Simulation summary

With DFT (PBEsol), we obtain for ZnIn2Se4 (space group I-4) a length of lattice vector a of 5.678 angstrom, a unit-cell edge length c of 11.51 angstrom, a ρ of 5.469 g cm⁻³, an average nearest-neighbor distance of 2.503 angstrom and a mean interatomic distance between indium and its 4 nearest neighbouring atoms of 2.605 angstrom. Measurements on ZnIn2Se4 (I-4) find a = 5.711, c = 11.42 Å (defect chalcopyrite, 298 K) and a density of 5.44 g/cm³ (defect chalcopyrite).

With HSEsol, we obtain for Ag₂ZnCl₄ (space group I-42m, no. 121) a formation energy from the elements of -0.89 eV per atom.

Calculations on K₂PtTe₂ (space group Immm, no. 71) with r²SCAN+rVV10 yield a formation energy from the elements of -0.93 eV per atom.

With DFT (PBEsol), we obtain for BaRhH₃ (space group Pm-3m, no. 221) a magnetic moment of 0.00 Bohr magnetons per atom.

Calculations on KAgMgTe₂ (space group P2/m, no. 10) with r²SCAN+rVV10 yield a formation energy from the elements of -0.87 eV per atom.

With DFT (PBEsol), we obtain for orthorhombic-I HfO₂ (space group Pbca, no. 61) (-1.6% biaxial strain in the (001) plane) a volume of 11.1 Å³ per atom. As measured, unstrained HfO2 (Pbca) has a volume of 11.04 Å³/atom (diffraction).

Calculations on CrO(OH) (space group R3m) with PBE+U (remark: the magnetic order is undecided) yield a largest site-resolved magnetic moment of 2.49 Bohr magnetons, a magnetisation μ0M of 0.97 T and an energy advantage of parallel spin alignment over the best alternative arrangement of 0.0 meV per magnetic atom.

Calculations on K₂WCl₆ (space group I4/m, no. 87) with r²SCAN+rVV10 yield a ρ of 3.39 g cm⁻³, an E_hull (compound itself excluded from the hull) of -31 meV per atom and an E_coh per atom of 3.71 eV per atom.

Calculations on FeHF₃(HF₂) (space group Cc, no. 9) with r²SCAN+U yield a largest site-resolved magnetic moment of 4.09 Bohr magnetons, a magnetisation μ0M of 0.00 T and an energy advantage of parallel spin alignment over the best alternative arrangement of -56 meV per magnetic atom.

With evGW0, we obtain for rock-salt RbCl (space group Fm-3m) a calculated band gap of 8.68 eV. Measurements on it find a band gap of 8.35 eV (NaCl structure).

Calculations on VAl₃Ge (space group R-3m, no. 166) with r2SCAN meta-GGA yield a magnetic moment of 0.00 Bohr magnetons per atom.

Calculations on Y₂Si₂O₇ (space group Pnma, no. 62) with r2SCAN meta-GGA yield a formation energy from the elements of -3.50 eV per atom.

With r²SCAN, for the best-conducting or the mean polarisation, we obtain for TaS₂ (space group P6₃/mmc, no. 194) an Epl of the lowest plasmon mode (best-conducting or average polarization) of 0.79 eV.

With DFT (PBEsol), we obtain for Ag₂BC₂ (space group I4/mmm, no. 139) a lowest zone-center optical phonon frequency (negative if imaginary) of 32.18 cm-1.

Calculations on Fr₂PdCl₄ (space group I4/mmm, no. 139) with HSEsol yield a calculated band gap of 3.51 eV.

Calculations on K₅Na₅Ga₂O₈ (space group Pmc2₁, no. 26) (temperature: 300) with Boltzmann equation in PET-MAD, on a structure that the potential relaxed and DFT didn't yield a proportion of lattice thermal conductivity due to interband phonon tunnelling at 300 K (Boltzmann transport, machine-learned interatomic potential) of 56 %, a relative weight of the four-phonon channel in the scattering of phonons that carry heat, from MLIP-based Boltzmann transport at 300 K of 12 % and a phonon mean free path at which the normalized cumulative κL reaches 0.5 (BTE with an MLFF, T = 300 K) of 2.8 nm.

With PBE+D3, we obtain for K2Te (space group Fm-3m) (+2% biaxial strain in the (001) plane) a calculated band gap of 2.13 eV.

Calculations on B3 BeTe (at 0.5 GPa) with DFT-LDA yield a volume of 21.3 Å³ per atom.

With r²SCAN+rVV10 with independent particles and HSE06's gap, where absorption reaches 1 per μm, we obtain for SnSb2Te4 (space group R-3m) a photon energy at α = 1 × 10⁴ cm⁻¹ of 0.62 eV.

Calculations on LaMnSbO (space group P4/nmm, no. 129) with r2SCAN meta-GGA yield a bulk elastic modulus of 65 GPa.

Calculations on YIn₃Ga₂N₆ (space group P3m1, no. 156) (on the lattice of YSc3Ga2N6) with DFT (PBEsol) yield a calculated band gap of 0.82 eV.

Calculations on PtSiSb (space group P2₁3, no. 198) with r2SCAN meta-GGA yield a formation energy from the elements of -0.39 eV per atom.

With DFT-LDA, we obtain for rock-salt ScSb (space group Fm-3m, no. 225) (at 6 GPa) a calculated band gap of 0.00 eV.

With GW (G₀W₀@PBE), we obtain for Li2CuSb (space group F-43m) (-1% uniaxial strain along [111]) a calculated band gap of 0.68 eV.